r²SCAN predicts that Na2CO3 (space group P63/mmc) has a nearest neighbours (C–O) of 1.29 Å and a nearest neighbours (Na–O) of 2.31 Å. In the lab, Ba2 La1 O6 Ru1 (P-1) shows a volume of 15.59 Å³/atom (diffraction). SevenNet-l3i5 (machine-learned potential) predicts that Ba2 La1 O6 Ru1 (space group R-3, #148) has a volume of 16 Å³ per atom. r2SCANh predicts that Pb6BiCuTi16O40 (space group P1) has a calculated band gap of 2.7 eV. r2SCAN+U gives MgNiCoO4 (space group Imma) a density of 5.04 g/cm³. r2SCAN+U gives Ni1 O4 Pd1 Zn1 (space group Imma, #74) a largest spin moment within a sphere of 1.68 μB and a best other order less best altermagnet of -9.7 meV per magnetic atom. SCAN+rVV10 predicts that Ca1 Eu1 Fe4 Si4 (space group Cmmm, #65) (-3% (010) biaxial strain, out-of-plane dimension fixed) has a net magnetic moment of 1.1 μB per atom. GGA-PBEsol predicts that Hf4NbC2N3 (space group Cm) has a density of states within about 0.4 eV of the Fermi level of 0.285 states/eV per atom. DD-PBE0 predicts that CuPN2 (space group I-42d) (+1.6% biaxial strain in the (100) plane, other dimensions held) has a calculated smallest direct gap of 3.574 eV. r2SCAN+rVV10 predicts that a fcc Pt (100)/thortveitite-type In2Si2O7 (110) junction has a shortest distance across of 2.10 Å and an interface dipole of 0.449 eV. r²SCAN gives O2 Sm2 Te1 (space group I4/mmm, #139) a mean Bader charge (Sm) of 2.07 e, a mean Bader charge (O) of -1.39 e and a mean Bader charge (Te) of -1.35 e. r2SCAN+U predicts that Bi2 Fe1 Mn1 O6 (space group P1, #1) has a mean electron effective mass of 2.60 electron masses. r²SCAN gives La5 Pd1 (space group Cmmm, #65) a nearest neighbours (La–Pd) of 2.96 Å and a nearest neighbours (La–La) of 3.66 Å. r²SCAN predicts that a (201) slab of Cr1 Rh1 Ti2 (space group P4/mmm, #123) has a surface energy of 2.5 J/m². B3LYP predicts that Cu12 O18 Si5 Sn1 (space group P1, #1) has a calculated band gap with spin-orbit coupling of 2.47 eV, a density of 4.34 g/cm³ and an energy above competing phases of 145 meV/atom. GGA-PBEsol gives Nb2 O10 Sr2 Ti1 Tl2 (space group I4/mmm, #139) a calculated band gap of 1.3 eV. AFQMC predicts that antiferroelectric NaCN has a cohesive energy of 4.845 eV/atom. r²SCAN gives Co1 Sn1 Zn1 (space group Cmcm, #63) a states at the Fermi level per eV per atom of its element (Co 3d) of 0.41, a states at the Fermi level per eV per atom of its element (Zn 3d) of 0.007, a states at the Fermi level per eV per atom of its element (Sn 5s) of 0.020 and a states at the Fermi level per eV per atom of its element (Sn 5p) of 0.12. r²SCAN gives B1 K1 O2 (space group R-3c, #167) an electrons per atom (filled shells, K 3p) of 6.0, a band centre from the valence band top (filled shells, K 3p) of -11.50 eV, an electrons per atom (filled shells, B 2p) of 1.1, a band centre from the valence band top (filled shells, B 2p) of -4.75 eV, an electrons per atom (filled shells, O 2p) of 5.0 and a band centre from the valence band top (filled shells, O 2p) of -2.74 eV. r2SCAN and r2SCAN+rVV10 predicts that Au1 Te2 Y1 (space group Ima2, #46) has an electronic permittivity of 23.1, an ionic permittivity of 5.66, a refractive index of 4.81, a birefringence of 1.923, a reflectance below the gap of 0.430 and an electronic polarisability of 23.1 Å³ per formula unit. rVV10 predicts that Bi1 Br1 Se1 (space group P2_1/m, #11) (+1.12% [010]/[100] shear strain) has an energy relative to the unstrained cell of 0.099 meV/atom and a shear stress of 0.086 GPa. r²SCAN predicts that Ba1 F6 Zn2 (space group C2/m, #12) has an elastic constant (C11) of 74.6 GPa, an elastic constant (C12) of 36.2 GPa, an elastic constant (C13) of 50.0 GPa, an elastic constant (C22) of 94.0 GPa, an elastic constant (C23) of 37.7 GPa and an elastic constant (C33) of 103 GPa. r²SCAN gives F1 O2 Sc1 Sn1 (space group P4mm, #99) a static dielectric constant of 27. r²SCAN predicts that AgCd3Zr3F20 (space group P63/m) has a field gradient Vzz (Ag) of 25.0 ×10²¹ V/m², a field gradient's asymmetry (Ag) of 0.00, a field gradient Vzz (Cd) of 5.93 ×10²¹ V/m², a field gradient's asymmetry (Cd) of 0.67, a field gradient Vzz (Zr) of 3.27 ×10²¹ V/m² and a field gradient's asymmetry (Zr) of 0.25. r2SCAN+rVV10 predicts that C4H8CuF2N2O2 (space group P2_1/c, #14) has a mean phonon frequency (N) of 689 cm-1, a mean phonon frequency (H) of 1690 cm-1, a mean phonon frequency (Cu) of 194 cm-1, a mean phonon frequency (C) of 845 cm-1, a mean phonon frequency (O) of 452 cm-1 and a mean phonon frequency (F) of 240 cm-1.